TaNbSi (space group P3m1) / DFT-LDA / DOS within ~0.2 eV of E_F: 0.491 states/eV per atom / mean Fermi velocity ⟨v_F⟩: 5.510 10⁵ m/s
vacancy-ordered double perovskite Cs2TiBr6 / HSE / calculated VBM–CBM gap: 2.71 eV; vs expt.: band gap = 1.8 eV (indirect)
Ta2CuAl5 (space group P4/mmm) / PET-OMAD-S (machine-learned potential) / compression modulus: 126 GPa
Li2MgH4 (space group I4/mmm) / r²SCAN+rVV10 / atomic volume: 10.3 Å³ per atom
Ga4SbP3 (space group P-43m) / revPBE+D3 / atomic volume: 22.9 Å³ per atom
quartz (SiO2) (space group P3_121), biaxial ε_∥ = +1%, (0001) plane / GGA-PBEsol / strain energy E_s: 0.241 meV atom⁻¹ / average in-plane stress (σ_xx + σ_yy)/2 (tensile > 0): 0.723 GPa
Sc3AlO (space group Pm-3m) / PBEsol with the coupling to phonons / electronic heat capacity coefficient γ_el: 9.89 mJ/(mol K²)
LaNiGe (space group P6_3/mmc), element: Ni / r²SCAN, with a core hole / mean Ni 2p3/2 core-level binding energy from core-hole calculations: 852.07 eV / span of 2p3/2 XPS binding energies over all nickel sites: 0.00 eV
YInN2 (space group Cmmm) / GGA-PBEsol / atomic volume: 13.5 Å³ per atom
BaMnSi2O6 (space group I4/m) / r²SCAN+U / calculated direct band gap: 2.17 eV
CsK2VS4 (space group P-4) / r²SCAN+rVV10 / magnetic moment per atom: 0.00 μB/atom
Ge5Si (space group P3m1), biaxial ε_∥ = +0.75%, (11-20) plane / Tersoff (force field) / atomic volume: 22.4 Å³ per atom
zinc-blende GaAs, at 4 GPa / GGA-PBEsol / electron effective mass: 0.05 m0; vs expt.: GaAs (zincblende, F-43m) at ambient pressure: electron mass = 0.068 m_e
MnFe2O4 (space group I4_1/amd), Cr on the Fe site, 1/8 substitution / r²SCAN / total magnetization of the cell: 18 μB / largest local spin magnetic moment μ_spin: 4.172 μB
wurtzite GaN (space group P63mc), at 4 GPa / GGA-PBEsol / wavenumber of the lowest-lying optical phonon at the Brillouin zone centre (negative if imaginary): 136.2 cm⁻¹ / Tr(κ_L)/3 at 300 K: 251.2 W/(m K) / κ_L (⊥ c, 300 K): 254.6 W/(m K) / c-axis κ_lat at 300 K: 244.4 W/(m K) / direction-averaged lattice contribution to the thermal conductivity at 300 K with every element isotopically pure: 339.1 W/(m K); vs expt.: GaN (P63mc): thermal conductivity = 2.2 W/(cm K) (n-type), thermal conductivity = 2 W/(cm K) (single crystal, 1e+18 carriers per cm³, in the basal plane, 298 K, n-type, laser flash), thermal conductivity = 2 W/(cm K) (single crystal, 1e+18 carriers per cm³, along c, 298 K, n-type, laser flash)
Cs2Hg5Br2Cl10 (space group C2/m) / HSE / calculated direct band gap: 3.50 eV
ThMn4Sn2 (space group P4_2/mnm) / r²SCAN / maximum magnetic moment on an individual atom: 3.92 μB / magnetisation μ_0M: 0.00 T / unsigned degree of spin polarisation at E_F: 0.0 % / energy by which FM order is favored over the best competing order: -92 meV per magnetic atom
Sc2Ni2In (space group P4/mbm), compare: mixture / BEEF-vdW / E_f (BEEF-vdW): -0.528 eV/atom / formation energy uncertainty from the BEEF-vdW ensemble: 0.075 eV/atom / spread of ΔE = E − E(competing-phase mixture): 32 meV atom⁻¹ / share of ensemble functionals that energetically favor it over the mixture of competing phases: 71 %
TiS2 (space group P6_3/mmc), 2D sheet, 2 monolayers / rev-vdW-DF2 / energy of cleavage: 0.38 J/m2
Cr5F13 (space group C2/m) / r²SCAN+U / maximum magnetic moment on an individual atom: 3.00 μB / magnetisation μ_0M: 0.00 T / energy by which FM order is favored over the best competing order: -13 meV per magnetic atom
Al3PSb2 (space group P3m1) / GGA-PBEsol / C33: 121.1 GPa / C44: 28.09 GPa / ν_VRH: 0.276 / calculated Vickers hardness (empirical relation): 4.844 GPa / polycrystalline longitudinal elastic wave velocity v_l: 5.250 km s⁻¹ / speed of sound (shear waves, polycrystal): 2.922 km s⁻¹
Tl2AgCuS2 (space group P2_1/m) / r²SCAN (remark: without LO-TO splitting) / highest-frequency Γ mode without LO–TO splitting: 318 cm⁻¹
ordered Mg2Si0.5Ge0.5 (space group P4/mmm), neutral Mg-on-Si antisite, supercell size: 24 atoms / DFT-LDA / calculated HOMO-LUMO energy gap ΔE_HL: 0.000 eV
In2AlAs3 (space group I-4m2) / HSE06@PBE / calculated VBM–CBM gap: 0.97 eV
SrCoGe (space group Pnma) / r²SCAN / magnetic moment per atom: 0.00 μB/atom
Ag (space group Fm-3m) / GGA-PBEsol / mean Fermi velocity ⟨v_F⟩: 14.12 10⁵ m/s / Drude plasma energy ħω_p averaged over directions: 9.193 eV / (ρλ)_avg over directions: 8.375 10⁻¹⁶ Ω m²; vs expt.: plasma energy = 9.2 eV (Drude plasma energy)
epsilon-HfH2 (space group I4/mmm), +1.6% biaxial strain in the (001) plane / RPBE / DOS within ~0.2 eV of E_F: 0.166 states/eV per atom / mean Fermi velocity ⟨v_F⟩: 5.088 10⁵ m/s / strain energy E_s: 2.110 meV atom⁻¹ / average in-plane stress (σ_xx + σ_yy)/2 (tensile > 0): 2.863 GPa
ordered Hf0.5Ti0.5S2 (space group P-3m1), neutral interstitial Hf, 24-atom cell, μ_i = μ_i(pure element) / DFT-LDA (remark: doubtful: it includes the strain energy of another functional's geometry) / defect formation enthalpy ΔH_f: -3.04 eV
Nb2InC MAX phase / PET-OMat-S (machine-learned potential) / atomic volume: 16.1 Å³ per atom
MgZn2O3 (space group Imm2), biaxial ε_∥ = +1%, (001) plane / mBJ / calculated VBM–CBM gap: 3.22 eV; vs expt.: MgZn2O3 (alloy, P63mc): band gap = 3.99 eV (film, optical transmission)
RbN3 (space group P4/mmm), at 12 GPa / GGA-PBEsol (remark: doubtful) / hole effective mass (harmonic mean over directions): 1.419 m0
zinc-blende ZnSe, biaxial ε_∥ = +2.25%, (001) plane / GGA-PBEsol / atomic volume: 22.7 Å³ per atom; vs expt.: unstrained ZnSe (F-43m): volume = 22.76 Å³/atom (diffraction)